Nd2Ni12P7 [P-6, No. 174]; DFT-r2SCAN; absorption cross section per particle volume (C_abs/V) for a small sphere immersed in water, 400 to 700 nm 18 μm²/μm³; absorption cross section per particle volume (C_abs/V) for a small sphere immersed in water, 700 to 1350 nm 6.3 μm²/μm³
As2Rh [P21/c, No. 14], elements: metals; DFT-r2SCAN; lowest antisite pair formation energy 4.30 eV
As2K4Zn [R-3m, No. 166], Zn_As; DFT-HSE06; (1+/0) defect level above the top of the valence band 0.83 eV; (1+/0) defect level below the bottom of the conduction band 0.60 eV
InRuSc [I4mm, No. 107]; DFT-r2SCAN; C11 213 GPa; C12 92.2 GPa; C13 95.4 GPa; C33 149 GPa; C44 87.3 GPa; C66 93.2 GPa
HfMgO3(10-11) surface [R-3, No. 148], 8.7 Å film; HSEsol; surface electron affinity (EA) 2.36 eV
AuCeRh2(311) surface [Fm-3m, No. 225]; DFT-r2SCAN; γ_surf 1.07 J m⁻²
BaO8V3 [P-1, No. 2]; r2SCAN+U; closest V–O contact distance 1.66 angstrom; closest Ba–O contact distance 2.91 angstrom
Ag5Au2Pd5 [C2/m, No. 12]; DFT-r2SCAN; C44 59.1 GPa; C55 64.8 GPa; C66 64.3 GPa; C15 -1.8 GPa; C25 0.3 GPa; C35 -1.5 GPa
F6K2MoNa(111) surface [Fm-3m, No. 225]; r2SCAN+U (remark: perhaps lowered by a distortion); γ_surf 0.49 J m⁻²
BaNiOS [Cmcm, No. 63]; PBEsol+DMFT; largest lasting magnetic moment of any d shell in the paramagnetic regime 1.808 Bohr magnetons; largest instantaneous d-shell magnetic moment 1.870 Bohr magnetons
OZr2 [P-31m, No. 162]; r2SCAN+rVV10; E_f -2.04 eV atom⁻¹
CdIn2GeN4 [I-42m]; r2SCAN shifted to the HSE06 gap; refractive index n (λ → ∞) 2.56; high-frequency dielectric constant ε_∞ 6.53; index of refraction at 589 nm 2.61; long-wavelength birefringence 0.020; double refraction for 589 nm light 0.085; photon energy hν at the 1 per micron onset of direct absorption 1.21 eV
MoN4SrZn2 [I-42m, No. 121]; DFT-r2SCAN; mean atomic volume 13.4 Å³/atom
AsClNbO5Rb [P4/nmm, No. 129]; DFT-r2SCAN; V_zz(Cl) 2.66 ×10²¹ V/m²; Cl quadrupolar asymmetry parameter η_Q 0.00; Cl quadrupolar coupling constant C_Q (absolute value) 5.26 MHz; highest nuclear quadrupole resonance frequency of chlorine 2.63 MHz
Ca2Cu6Ge5 [I4/mmm, No. 139]; DFT-r2SCAN; bulk modulus 93 GPa
AlGa [Cmcm]; WC; mean atomic volume 18.3 Å³/atom
Ca5Pd2Ag2 [Cmce]; DFT-r2SCAN; mean Bader charge on calcium atoms 1.32 e; mean Bader charge on palladium atoms -1.79 e; mean Bader charge on silver atoms -1.51 e
F6HgNiZn [P-31c, No. 163]; r2SCAN+U; DOS effective mass m_d* of the conduction band 0.48 m₀; effective conduction band density of states (300 K) 8.4e+18 per cm³; energy separation to the next conduction band of the same spin 1.31 eV; hole mass 7.4 m₀; DOS effective mass m*_DOS (holes) 8.4 m₀; VB effective density of states at room temperature 6.1e+20 per cm³
O6PdTeZn [P-31c, No. 163], at 300 K; DFT-r2SCAN; median speed of heat-carrying phonons along the highest-κ direction 2.9 km s⁻¹; median lifetime of the phonons responsible for heat conduction along the easiest heat-flow direction 11 ps
Ag2Ge3Sr3 [Cmcm, No. 63]; DFT-r2SCAN; density of states at the Fermi level 0.44 per eV per atom
Fe5Rh, (100)-oriented slab, about 13 Å thick, with Ni for the outermost Fe; DFT-PBEsol; average nearest-neighbor distance 2.414 angstrom; vertical height h between the lowest and highest atoms 11.28 angstrom; distance from a substituted site to the nearest host atom in the film 2.339 angstrom
La2Cu3Zn6 [P-62m]; DFT-r2SCAN; interband imaginary permittivity ε″ at 3 eV 10; interband imaginary permittivity ε″ at 5 eV 5.0
Br5GdK2 [Pnma, No. 62]; an estimate of Ce³⁺'s light (PBEsol ΔSCF and a learned potential's force constants, scaled to measurement); estimated Ce³⁺ 5d–4f photoluminescence (PL) energy 3.46 eV
SrAl2O(BO3)2 [R-3c], at 300 K; DFT-r2SCAN; third-order anharmonic force in classically sampled thermal configurations as a percent of the harmonic force 14
film of rhombohedral Ba3As2O8 (0001) on perovskite SrBiO3 (011); r2SCAN+rVV10; ideal work of separation 1.08 J m⁻²; d_min (film–substrate) 2.51 angstrom; interface dipole potential -0.89 eV
GaMn2V2 [I4mm, No. 107]; DFT-r2SCAN; reflectivity at 450 nm 51 %; reflectivity at 550 nm 52 %; reflectivity at 633 nm 52 %; reflectivity at 650 nm 52 %
IrMgMnPt [F-43m, No. 216]; DFT-r2SCAN (remark: not the ground state); theoretical density 13.20 g/cm^3; average nearest-neighbor distance 2.671 angstrom; lattice constant a 6.168 angstrom; ⟨d⟩ from the Ir site to its 8 NNs 2.671 angstrom
Cu2MgSnTe4(103) surface [I-4, No. 82], top layer Te, then Cu, from the bulk band edges; r2SCAN+rVV10; surface electron affinity (EA) 5.05 eV
LiSnSr [P-6m2, No. 187]; HSE03 (remark: doubtful); average Fermi velocity 8.038 10⁵ m/s
InNi2Si2 [I4/mmm, No. 139]; SCAN; density of states within about 0.2 eV of the Fermi energy 0.449 states/eV per atom
AlHf2Ti [Pmma, No. 51]; DFT-r2SCAN; bandwidth of hyperbolic dispersion 0.00 eV; mean interband ε″ (800–2500 nm) 41
Ag6CrF12 [R-3, No. 148]; DFT-r2SCAN; Fermi-level spin polarization 100 %